DFT-r2SCAN predicts that Mg$_7$Si$_8$O$_{22}$(O$_2$) [C2/m, No. 12] has a bulk modulus B$_0$ of 93 GPa.
DFT-HSE06 predicts that InB$_2$P$_2$Sb [P3m1, No. 156] (remark: without LO-TO splitting) has a maximum zone-center phonon frequency (no LO-TO splitting) of 719 cm^-1.
As measured, GeSe (P63mc) has a highest zone-centre phonon of 269 cm⁻¹ (gamma, hexagonal layered, Raman spectroscopy). r²SCAN+rVV10 predicts that γ-GeSe [P63mc] (remark: without LO-TO splitting) has a maximum zone-center phonon frequency (no LO-TO splitting) of 259 cm^-1.
As measured, MnTiO3 (pyrophanite, R-3) has a refractive index of 2.481 (single crystal, at 589 nm, in the basal plane, natural mineral) and a refractive index of 2.21 (single crystal, at 589 nm, along c, relative to air). r²SCAN+U shifted to the HSE06 gap predicts that manganese titanate (MnTiO$_3$) [Pnma, No. 62] has a n$_a$(589 nm) of 2.54, a n (E ∥ b, λ = 589 nm) of 2.48 and a refractive index for 589 nm light polarised parallel to the c-axis of 2.50.
r²SCAN+U predicts that TaVO$_4$ [C2/m, No. 12] has a bulk modulus B$_0$ of 189 GPa.
DFT-r2SCAN gives Ca$_6$Mg$_2$O [Fm$\bar{3}$m, No. 225] a 400–700 nm absorption cross section per volume of a sphere in water in the small-particle limit of 57 μm²/μm³ and a 700–1350 nm absorption cross section per volume of a sphere in water in the small-particle limit of 7.6 μm²/μm³.
DFT-r2SCAN gives Ta2Fe3Sn [P63/mmc] a Ta 5d electron count per atom (filled states) of 4.1, a centroid of the occupied Ta 5d PDOS (E$_F$ = 0) of -2.22 eV, a Fe 3d electron count per atom (filled states) of 6.7, a centroid of the occupied Fe 3d PDOS (E$_F$ = 0) of -2.69 eV, a Sn 5s electron count per atom (filled states) of 1.3 and a centroid of the occupied Sn 5s PDOS (E$_F$ = 0) of -9.03 eV.
DFT-r2SCAN predicts that LaAuO2 [Immm] (at 300 K) has a phonon thermal conductivity of 9.7 W m-1 K-1, an isotopically pure lattice thermal conductivity of 9.7 W m-1 K-1, a κ$_{ph}$ with boundary scattering for 100 nm grains of 5.2 W m-1 K-1, a phononic thermal diffusivity of 5.1 mm²/s, a constant-volume heat capacity of 1.89 MJ/(m³ K) and a heat-capacity-weighted anharmonic linewidth (% of frequency) of 1.8.